Calculated properties

compound  symmetry  system  measured  functional  remark  volume [A^3/atom]
Ag1 Au1 Pd2  P2/m  -  -  PBEsol  -  15.6
Ag4 Al8 Y1  I4/mmm  -  -  r2SCAN  -  17.4
B2 C1 La1  R-3m  -  -  r2SCAN  -  13.0
ordered Hf0.5Zr0.5NiCuAl  P3m1  1 + 1 superlattice  -  PET-OMat-S (machine-learned potential)  -  14.9
ordered CoSi0.5Ge0.5  P21  -  -  HISS  -  10.8
C1 Hf3 Si1  Cmcm  -1.6% biaxial strain in the (001) plane  -  PET-OMAD-S (machine-learned potential)  -  15.8
ScZrPSe  R3m  -  -  r2SCAN  -  19.7
In4As3Bi  P-43m  -  -  MACE-MPA-0 (machine-learned potential)  -  32.3
BaLa2Se3  P-3m1  -  -  LDA+U  -  28.8
Bi1 Ca2 I1  R-3m  -  -  r2SCAN  -  35.9
Mo1 N4 Ti3  Pm-3m  -  -  r2SCAN  -  9.6
ZrSnSiGeO8  I-4m2  -  -  SevenNet-0 (machine-learned potential)  -  11.7
Be1 Cd1 Ge1 O1 S3  P1  +1% biaxial strain in the (010) plane  -  r2SCAN  -  19.0
ramsdellite TiO2  Pnma  +1.5% uniaxial strain along [010]  unstrained TiO2 (Pnma): volume 11.43 Å³/atom (diffraction)  PBEsol  -  11.4
P1 Y3  P63/mmc  -  -  PBEsol  -  28.2
Be1 Se2 Zn1  Pmn21  -  -  r²SCAN+D3(BJ)-ATM  -  19.6
Mn1 O5 Pb1 Zr1  P42/nmc  -  -  r²SCAN+U+rVV10  -  12.0
Ti4PtBi2  I4/mcm  -  -  r2SCAN  -  20.6
C26H20N2O4S4  P-1  -  -  r²SCAN+rVV10  -  10.4
ordered Sc0.5Al0.5N  R3m  at 3 GPa  -  PBEsol  -  12.1
As1 La6 S2 Sb3  C2/m  -  -  r²SCAN+rVV10  -  30.6
C6 F4 N3 S2  C2/c  -  volume 13.14 Å³/atom (90 K, diffraction)  r²SCAN+rVV10  -  12.6
Ba3GdRe2O9  P63/mmc  -  -  r2SCAN  -  14.9
SrMn2Sb2  P-3m1  -1% biaxial strain in the (0001) plane  -  HISS  not the ground state; doubtful: it relaxed to a cell whose proportions differ from the given one's by over 8%  29.3